Computed values

monoclinic niobium oxide diiodide (NbOI2) (space group C2, monoclinic)
functional: r2SCAN+rVV10
formation energy relative to the convex hull: 0.0 meV per atom
energy of cohesion: 4.60 eV/atom
density ρ: 5.55 g/cc
spin-orbit-corrected formation energy per atom: -1.456 eV/atom

rhombohedral Y3ScS6 (space group R-3, rhombohedral), absolute temperature 300 K
functional: r2SCAN
percentage ratio of third-order to harmonic forces under classical thermal sampling: 18
Γ_4ph as a percentage of Γ_total for heat-carrying phonons: 4
percentage contribution of tunneling to thermal conductivity: 6

orthorhombic ordered Sr0.5Ca0.5PdO3 (space group Amm2, orthorhombic)
functional: TASK
remark: doubtful
me*: 1.29 m₀

Ti2AgAl (space group P4/mmm)
functional: r2SCAN
average volume per atom: 16.6 Å^3/atom

monoclinic C6H6Cl2FeN2S2 (space group C2/c, monoclinic)
functional: r2SCAN+rVV10
⟨μ_spin(Fe)⟩ including induced moments: 4 μ_B

monoclinic Tl2PmDyS4 (space group P2/m, monoclinic)
functional: r2SCAN+rVV10
average volume per atom: 26.4 Å^3/atom

monoclinic Mg7Pd2Ga2(010) (space group C2/m, monoclinic)
functional: r2SCAN
workfunction: 3.37 eV

V2AlC MAX phase (space group P63/mmc), dilute Co solute
functional: r2SCAN
remark: it replaces Al
enthalpy of dissolution per solute atom at saturation: 0.93 eV
change in volume on solute incorporation: -2.4 Å³ per solute atom
impurity moment μ_imp: 1.9 μ_B

monoclinic Tl4SiS4 (space group Cc, monoclinic), N replacing S (N(S)), 4a position (0.47, 0.06, 0.62), optimal growth conditions for forming this defect
functional: r2SCAN+rVV10 with HSE06 band edges
remark: further charges may be stable
defect formation energy E^f for a mid-gap Fermi level: 2.40 eV

cesium silver bismuth bromide double perovskite
functional: r2SCAN0
ΔHf: -1.36 eV/atom

hexagonal KNd3Te4 (space group P63/mmc, hexagonal)
functional: r2SCAN+rVV10, with independent particles
extinction coefficient k of the film at 365 nm: 0.97
optical constant n of the film at a wavelength of 365 nm: 2.68

jacobsite (manganese ferrite), absolute temperature 300 K
functional: r2SCAN+U
ω at 50% κph accumulation (100 nm grains): 95 1/cm
ω at 90% κph accumulation (100 nm grains): 248 1/cm

Zn3Al9S16 (space group R3m)
functional: r2SCAN
interband part of Im ε(ω) at a photon energy of 0.5 eV: 8.6
interband part of Im ε(ω) at a photon energy of 0.75 eV: 1.9
interband part of Im ε(ω) at a photon energy of 1 eV: 0.57
interband part of Im ε(ω) at a photon energy of 1.25 eV: 0.21
interband part of Im ε(ω) at a photon energy of 1.5 eV: 0.14
interband part of Im ε(ω) at a photon energy of 2 eV: 0.03

Mg8RuCu2 (space group Immm)
functional: r2SCAN
interband part of Im ε(ω) at a photon energy of 0.5 eV: 67
interband part of Im ε(ω) at a photon energy of 0.75 eV: 54
interband part of Im ε(ω) at a photon energy of 1 eV: 46
interband part of Im ε(ω) at a photon energy of 1.25 eV: 34
interband part of Im ε(ω) at a photon energy of 1.5 eV: 26
interband part of Im ε(ω) at a photon energy of 2 eV: 23

trigonal TiVCAs (space group P-3m1, trigonal)
functional: r2SCAN
real part of the dielectric function at 633 nm: -0.03
imaginary part of the dielectric function at 633 nm: 19

trigonal Zn4MnS5 (space group P3m1, trigonal)
functional: r2SCAN
C11: 116 GPa
C12: 54.9 GPa
C13: 46.2 GPa
C33: 142 GPa
C44: 25.0 GPa
C14: 0.2 GPa

ScCrSi (space group P4/nmm)
functional: r2SCAN
density ρ: 4.06 g/cc
energy above the lowest-energy combination of other phases: -8 meV per atom
energy of cohesion: 4.65 eV/atom
density of states at the Fermi level: 0.31 per eV per atom

Be2Sn2AsP3 (space group C2), holes
functional: HSE06+SOC
(PF/τ)_max (300 K): 8.4 ×10¹⁰ W/(m K² s)
(PF/τ)_max (600 K): 30 ×10¹⁰ W/(m K² s)
(PF/τ)_max (900 K): 61 ×10¹⁰ W/(m K² s)

Nb2NiRuSn2 (space group I-42d)
functional: HSE06+SOC
undoped a-axis Seebeck coefficient at 600 K: -93 uV/K
undoped a-axis Seebeck coefficient at 900 K: -117 uV/K
undoped c-axis Seebeck coefficient at 600 K: 22 uV/K
undoped c-axis Seebeck coefficient at 900 K: -25 uV/K

orthorhombic Cs2AgVS4 (space group Fddd, orthorhombic)
functional: MS2
ΔHf: -1.06 eV/atom

Ca6Au5Bi (space group Cmmm)
functional: r2SCAN
C44: 22.1 GPa
C55: 27.2 GPa
C66: 22.7 GPa

LaPoI (space group Pmmn)
functional: r2SCAN shifted to the HSE06 gap+SOC
refractive index at 589 nm for light polarized along a: 3.20
refractive index n along [010] at λ = 589 nm: 4.21
real part of the refractive index for E ∥ c at 589 nm: 2.85

TiCu (space group Pmma)
functional: HSE06
remark: doubtful
ΔHf: -0.07 eV/atom
experiment: TiCu (P4/nmm): formation enthalpy -19.2 kJ/mol, or -0.0995 eV/atom (powder, high-temperature calorimetry)

monoclinic Mg2SnS3O (space group Cm, monoclinic)
functional: PBEsol
calculated lowest direct bandgap: 0.315 eV

Mo2O3 (space group R-3c), (01-12) surface
functional: r2SCAN
workfunction: 3.94 eV

Cr3GeC2 (space group P63/mmc)
functional: r2SCAN
rigidity modulus: 90.4 GPa
modulus of elasticity: 226 GPa
Poisson ratio (ν): 0.25
density ρ: 6.41 g/cc
bulk modulus B: 151 GPa
elastic anisotropy index Aᵁ: 0.01

tetragonal La2MgAg3Zn4 (space group P-4m2, tetragonal)
functional: r2SCAN
width of the hyperbolic region: 0.00 eV
mean imaginary part of the interband dielectric function from 800 to 2500 nm: 36

orthorhombic YAgAl (space group Imm2, orthorhombic)
functional: PET-OMat-S (machine-learned potential)
remark: without LO-TO splitting
highest-frequency Γ mode without LO–TO splitting: 295 1/cm

trigonal FrBiCdCl6 (space group P312, trigonal)
functional: r2SCAN shifted to the HSE06 gap+SOC
static refractive index n(0): 1.81
high-frequency dielectric constant: 3.26
refractive index n (λ = 589 nm): 1.87
birefringence in the long-wavelength limit: 0.016
birefringence at 589 nm: 0.021
Abbe number (νd): 17

monoclinic tin(II) phosphite (SnHPO3) (space group Cc, monoclinic)
functional: r2SCAN+rVV10
B/G: 1.10
longitudinal wave speed cL: 3.52 km s⁻¹
shear sound velocity: 2.25 km s⁻¹
average speed of sound: 2.48 km s⁻¹
TD: 306 K
κph,min: 0.77 W/mK

tetragonal Ta2GaSb3 (space group P-4m2, tetragonal)
functional: r2SCAN
interband part of Im ε(ω) at a photon energy of 0.5 eV: 11
interband part of Im ε(ω) at a photon energy of 0.75 eV: 17
interband part of Im ε(ω) at a photon energy of 1 eV: 19
interband part of Im ε(ω) at a photon energy of 1.25 eV: 16
interband part of Im ε(ω) at a photon energy of 1.5 eV: 15
interband part of Im ε(ω) at a photon energy of 2 eV: 16

Nb2TiGe2 (space group P4/mbm)
functional: PBEsol
average volume per atom: 16.1 Å^3/atom